* α-rubidium azide in I4/mcm: DFT (r2SCAN) volume 18.6 Å³/atom
* CuPt-ordered In₂AsP: r2SCAN+SOC (remark: The undoped crystal's own electrons and holes change the coefficient by 10 μV/K or more up to 10¹⁸ per cm³ at 600 K and up to 10¹⁹ at 900 K, and the second set's often at heavier doping and lower temperature too. Those values, of which some even have their sign reversed, hang on the gap, and on giving electrons and holes the same relaxation time. r2SCAN usually makes a gap too narrow. HSE06 gives these bands a gap of 0.74 eV) undoped Seebeck coefficient (300 K) -610 μV/K, undoped Seebeck coefficient (600 K) -304 μV/K, undoped Seebeck coefficient (900 K) -195 μV/K
* (211)-oriented SrMg₄Ge₂ surface in P4₂/mnm, terminated by Mg over MgGe: DFT (r2SCAN) work function 3.58 eV
* Cs₂CoS₂F in P3̄m1, +0.75% uniaxial strain parallel to [0001]: DFT (LDA) calculated smallest direct gap 0.932 eV
* Cu₂NiO₄ in I4₁/a: r2SCAN+U distance to the next valence band of its spin 0.33 eV
* YNi₅Si₂ in Immm: DFT (r2SCAN) plasma frequency 3.33 eV, rms Fermi velocity 3.39 ×10⁵ m/s, resistivity times mean free path 16.7 ×10⁻¹⁶ Ω m², lowest plasma frequency 2.95 eV, highest plasma frequency 3.68 eV, resistivity times mean free path along best axis 13.8 ×10⁻¹⁶ Ω m²
* CoNi₅ in P6̄2m: DFT (r2SCAN) net magnetic moment 0.90 μB/atom
* V11Rh in Immm: DFT (r2SCAN) unscreened plasma energy of free electrons 5.60 eV, least unscreened plasma energy over polarisations 5.02 eV, lowest plasmon 10.48 eV, plasmonic quality −ε1/ε2 at 633 nm 0.10, sunlight absorbed by an opaque piece 35 %, daylight through a 10 nm film 17 %
* Ba₄Hf₃S₁₀ in I4/mmm: HSE06+SOC undoped Seebeck coefficient (900 K) -609 μV/K
* BaLaMnSe3 in Cmcm: r2SCAN+rVV10 states at the Fermi level per eV per atom of its element (Ba 5d) 0.35, states at the Fermi level per eV per atom of its element (La 5d) 0.79, states at the Fermi level per eV per atom of its element (La 4f) 0.11, states at the Fermi level per eV per atom of its element (Mn 3d) 0.90, states at the Fermi level per eV per atom of its element (Se 4p) 0.044
* Li₂CdGeO₄ in I4̄2m: DFT (r2SCAN) net magnetic moment 0.00 μB/atom
* amorphous Si57B43 at 2.171 g/cm³: r2SCAN+rVV10 (remark: a learned potential made the glass; this method failed its lab check; its conductivities tend to be low) Allen-Feldman thermal conductivity (100 K) 0.401 W/(m K), Allen-Feldman thermal conductivity (150 K) 0.547 W/(m K), Allen-Feldman thermal conductivity (200 K) 0.632 W/(m K), Allen-Feldman thermal conductivity (250 K) 0.684 W/(m K), Allen-Feldman thermal conductivity (400 K) 0.754 W/(m K), Allen-Feldman thermal conductivity (500 K) 0.773 W/(m K)
* BaMgTe₂ in Pnma, Li dopant on a Mg site (Li_Mg), at the chemical potential limit most favorable to the defect: r2SCAN+rVV10 with HSE06 band edges (remark: further charges may be stable) formation energy with Fermi level at valence band top (charge 0) 0.23 eV, formation energy with Fermi level at valence band top (charge -1) 0.65 eV
* In₂SiO₅ in Cmcm: DFT (PBEsol) lowest optical phonon at the zone centre (negative if imaginary) -189.6 cm⁻¹, mean electronic relative permittivity 4.075, long-wavelength refractive index (mean over directions) 2.019
* Fe2PtAlC in P4/mmm: DFT (PBEsol) density of states within about 0.2 eV of the Fermi level 0.802 states/eV per atom, spin polarisation near the Fermi level -27.78 %, largest spin moment on one atom 1.396 μB, orbital moment of the most magnetic element -0.013 μB
* strontium dithionate (SrS₂O₆) in R3: vdW-DF3-opt1 mean electron effective mass 0.98 m_e
* CaMg₂AsP in P3m1: DFT (r2SCAN) largest longitudinal e 0.07 C/m², largest longitudinal d 0.8 pC/N, largest shear d 1.5 pC/N, size of hydrostatic d 0.4 pC/N, largest longitudinal g 6.6 mV m/N, largest thickness coupling k2 0.0 %
* zinc monoselenide (ZnSe), Gaᵢ diffusion, zinc-blende, +1 charge state: hybrid DFT (HSE06) (remark: this method missed its lab check) migration barrier (in all three dimensions) 0.77 eV
* BiCr2TaO8 in Cmmm: hybrid DFT (HSE06) calculated band gap 1.32 eV
* CsCrF₄ in P6̄2m: hybrid DFT (HSE06) calculated least direct gap 5.08 eV
* BiInS₂ in R3̄m: HSE06+SOC undoped Seebeck coefficient (300 K) -1 μV/K, undoped Seebeck coefficient (600 K) -3 μV/K, undoped Seebeck coefficient (900 K) -5 μV/K
* K₃PtHS₂O₆Cl₂ in Cmc2₁: DFT (r2SCAN) mean Bader charge (K) 0.89 e, mean Bader charge (Pt) 0.34 e, mean Bader charge (H) 0.67 e, mean Bader charge (S) 2.98 e, mean Bader charge (Cl) -0.63 e, mean Bader charge (O) -1.39 e
* NaHg₅ in Cmmm: DFT (r2SCAN) permittivity at 633 nm (ε1) -0.53, permittivity at 633 nm (ε2) 18
* yttrium(III) hydride (YH₃) in Fm3̄m: DFT (r2SCAN) volume 8.6 Å³/atom; vs measured: YH3 (P-3c1): volume 9.57 Å³/atom (diffraction)
* Sr₂LiO₂Br in R3̄m: SevenNet-l3i5 (machine-learned potential) shear modulus (Hill average) 18.95 GPa, Young's modulus (Hill average) 50.13 GPa, elastic constant C11 80.74 GPa, elastic constant C12 35.28 GPa, elastic constant C13 25.47 GPa, elastic constant C33 90.78 GPa
* SrAgIn in Imm2: PET-OMAD-S (machine-learned potential) bulk modulus 42 GPa
* Rb₃MgH₅ in I4/mcm, p-type carriers: r2SCAN+SOC Seebeck coefficient at 300 K (doping 1e+18 per cm³) 528 μV/K, Seebeck coefficient at 300 K (doping 1e+19 per cm³) 332 μV/K, Seebeck coefficient at 300 K (doping 1e+20 per cm³) 152 μV/K, Seebeck coefficient at 300 K (doping 1e+21 per cm³) 46 μV/K
* cubic Ba₂BiTaO₆: vdW-DF-cx calculated band gap 2.58 eV; vs measured: Ba2BiTaO6 (R-3): band gap 3.2 eV (film, 40 nm, optical absorption)
* HfNbSe₂Te₂ in P3̄m1: HSE06+D3(BJ) lowest optical phonon at the zone centre (negative if imaginary) 36.96 cm⁻¹
* WTeSe in P63/mmc, random alloy: r2SCAN+rVV10 volume 23.4 Å³/atom
* Nb2TiC3 in Immm: DFT (PBEsol) formation energy -0.76 eV/atom
* CsInCl₂ in C2/m: DFT (r2SCAN) r2SCAN gap without the coupling 3.04 eV